With hybrid DFT (HSE06), we obtain for BeCdSi$_{2}$P$_{4}$ [I-4] a computed band gap of 2.04 eV.

Calculations on ordered Cs1.5K0.5ZnCl4 [P-3m1] with r2SCAN+rVV10 yield a computed band gap of 5.34 eV.

Calculations on Cs2RbCmF6 [Fm-3m] with hybrid DFT (HSE06) yield a computed band gap of 5.52 eV.

In the lab, GaAs (phase not stated) shows a band gap of 1.42 eV (approximate, undoped). Calculations on WZ GaAs (shear strain of +5.4% between the [0001] and [1-100] directions) with hybrid DFT (HSE06) yield a computed band gap of 1.20 eV.

Experimentally, InS (Pnnm) has a band gap of 1.9 eV (single crystal, 300 K, optical measurements). With DFT (r2SCAN), we obtain for InS [Pnnm] a computed band gap of 1.79 eV.

Calculations on Ni$_{3}$InSnS$_{2}$ [R-3m] with DFT (PBEsol) yield a computed band gap of 0.00 eV.

Calculations on MgMnRu$_{2}$ [R-3m] (ε$_{biax}$ = -1.5% in the (0001) plane) with hybrid DFT (HSE06) yield a computed band gap of 0.00 eV.

Calculations on BaInSiH [P3m1] with DFT (r2SCAN) yield a computed band gap of 0.80 eV.

Calculations on CdMg$_{4}$STe$_{4}$ [Imm2] with DFT (PBEsol) yield a computed band gap of 1.58 eV.

With hybrid DFT (HSE06), we obtain for Mg$_{4}$CdZnSbAs$_{3}$ [P3m1] a computed band gap of 0.46 eV.

Calculations on the random-alloy phase of InGaSe (50% In) [R3m] with hybrid DFT (HSE06) yield a computed band gap of 1.43 eV.

Measurements on unstrained MgWO4 (wolframite, P2/c) find a band gap of 4.06 eV (direct, optical absorption). With DFT (PBEsol), we obtain for wolframite-type MgWO4 [P2/c] (-0.5% uniaxial strain along [010]) a computed band gap of 3.35 eV.